First-principles data

Li3Fe5O8 (space group P21/m) by r2SCAN+U => incompressibility 142 GPa
tetragonal VNdO4 by DFT-r2SCAN => incompressibility 127 GPa
Sr2Ag2BiAs (space group P-6m2) by r2SCAN+rVV10 => incompressibility 48 GPa
CaSnBr4 (space group C2/m) by vdW-DF-cx => incompressibility 14 GPa
tetragonal TaRuRhO6 (space group P42nm) by DFT-r2SCAN => incompressibility 258 GPa
hexagonal GaHf4C2Te (space group P-6m2) by DFT-r2SCAN => incompressibility 148 GPa
orthorhombic Cd6Se4TeS (space group C222) by Stillinger-Weber (force field) => incompressibility 53 GPa
hP12-WB2 (space group P63/mmc) by HSEsol => incompressibility 358 GPa; vs expt.: bulk modulus 349 GPa (powder, ultrasonic)
tetragonal ZnPdMg4 (space group I422) by DFT-r2SCAN => incompressibility 62 GPa
cubic RuCs2I6 (space group Fm-3m) by MACE-MPA-0 (machine-learned potential) => incompressibility 8 GPa
tetragonal Sn3Sr4O10 (space group I4/mmm) by DFT-r2SCAN => incompressibility 147 GPa
tetragonal Pd6TiCa (space group P4/mmm) by DFT-r2SCAN => incompressibility 138 GPa